Calculations on rhombohedral Cd2PbBr6 (space group R-3m, No. 166) with a hybrid's calculation of manganese's light (HSE06 ΔSCF on r2SCAN+U's structure, scaled to measurement) yield an Eem(Mn²⁺) of 1.94 eV.

With a hybrid's calculation of manganese's light (HSE06 ΔSCF on r2SCAN+U's structure, scaled to measurement), we obtain for monoclinic Nb2ZrZnO8 (space group P2, No. 3) an Eem(Mn²⁺) of 1.912 eV.